DFT results

the learned potential PET-MAD, at its own relaxed structure and not DFT's run on Pb3Pa4 (I-43d, no. 220) finished: MLIP-relaxed volume = 28.65 Å³/atom, ML-potential formation energy at its own relaxed geometry = -0.106 eV/atom, ML-potential energy above competing phases at the potential's own optimised structure = 136 meV/atom
DFT (PBE) run on Ir2ThLa (Pmmn, no. 59) finished: calculated density = 13.14 g/cm3, energy above the convex hull of competing phases = -8 meV/atom, energy of cohesion = 7.15 eV/atom, electronic DOS g(E_F) = 0.49 per eV per atom
PW91 run on rhombohedral germanium(II) selenide finished: calculated energy gap = 0.5 eV; vs experiment: GeSe (Pnma): band gap = 1.0 eV (single crystal, optical absorption)
PBE+D3 run on gallium monotelluride, sheet, two monolayers in the same orientation, tellurium above gallium finished: interlayer binding energy of the bilayer = 0.258 J m-2
r2SCAN+rVV10 run on anti-Ruddlesden-Popper Sr4P2O (I4/mmm, no. 139) finished: calculated energy gap = 1.5 eV
DFT (PBEsol) run on strontium nitride bromide (R-3m, no. 166) finished: cell volume per atom = 24 Å³/atom; vs experiment: volume = 24.37 Å³/atom (diffraction)
DFT (r2SCAN) run on potassium vanadium trifluoride (Pm-3m, no. 221), lattice fixed to that of KMgF3 finished: maximum atom-resolved spin moment = 2.683 μB
PET-OMat-S (machine-learned potential) run on CuLi2Ge (F-43m, no. 216) finished: G_H = 42.05 GPa, VRH Young's modulus = 102.8 GPa, C11 = 88.52 GPa, C12 = 48.42 GPa, C44 = 68.70 GPa, ν_VRH = 0.223
DFT (PBEsol) run on Be2LiNa3F8 (C2/c, no. 15) (remark: without LO-TO splitting) finished: highest optical phonon frequency at Γ = 956 1/cm
DFT (r2SCAN) run on ThLa2O4Te (P4/nmm, no. 129), temperature: 300 finished: largest principal value of the r2SCAN BTE lattice thermal conductivity tensor at 300 K = 8.19 W/m-K, minimum over directions of the r2SCAN lattice thermal conductivity (LTC) at 300 K = 1.91 W/m-K, r2SCAN anisotropy ratio (max/min) of the lattice thermal conductivity κ_L at 300 K = 4.3, isotopically pure average lattice thermal conductivity at 300 K (r2SCAN, BTE) = 6.17 W/m-K, mean relative phonon linewidth at 300 K (r2SCAN) = 1.9 %, relative weight of four-phonon processes in the scattering of heat-conducting phonons at 300 K (r2SCAN Boltzmann transport) = 7 %
DFT (r2SCAN) run on ZrTa2Si6 (C222) finished: shear modulus = 139.9 GPa, Young's modulus E = 331 GPa
DFT (PBE) run on Zr2HfTaGe4 (Pmmm), -1% biaxial strain in the (010) plane finished: unit-cell parameter a = 3.857 Å, cell length b = 5.013 Å, unit-cell edge length c = 7.605 Å, calculated density = 9.402 g/cm3, average distance from each atom to its closest neighbor = 2.700 Å, minimum first-shell distance around Zr = 2.702 Å